Calculated properties

- monoclinic Fe₄Rh₂Ir₃ (No. 12): r2SCAN K0 241 GPa
- Mn₃Cr₂Si₃O₁₂ garnet: r2SCAN+U K0 169 GPa
- 2H-YCuO2 (P63/mmc): r2SCAN+U+rVV10 K0 129 GPa
- triclinic C₂₆H₂₈N₆ (No. 2): r2SCAN+rVV10 K0 12 GPa
- tetragonal ordered RuGa₀.₂Al₀.₈ (No. 123): r2SCAN K0 223 GPa
- monoclinic Ag₂CuAlO₄ (No. 10): r2SCAN K0 163 GPa
- rhombohedral Ga₆Si₅ (No. 167): PBEsol K0 78 GPa
- In2SbAs (P4/nmm), 2 + 2 superlattice: r2SCAN K0 61 GPa
- triclinic Np₂Cl₈F (No. 2): r2SCAN+rVV10 K0 15 GPa
- rhombohedral Sc₃Ni₄ (No. 148): r2SCAN K0 118 GPa
- MgTi4N5 (I4/m): r2SCAN K0 272 GPa
- YOsB2 (Pnma): r2SCAN K0 215 GPa
- LiN3 (C2/m): MS2, Reuss's bound, as under hydrostatic pressure K0 29 GPa [experiment: bulk modulus = 19.1 GPa (equation of state)]
- tetragonal AgAu₅Ge (No. 123): r2SCAN K0 123 GPa
- tetragonal Cs₂RuBr₅Cl (No. 107): PBEsol K0 12 GPa
- orthorhombic VRh₅ (No. 65): r2SCAN K0 276 GPa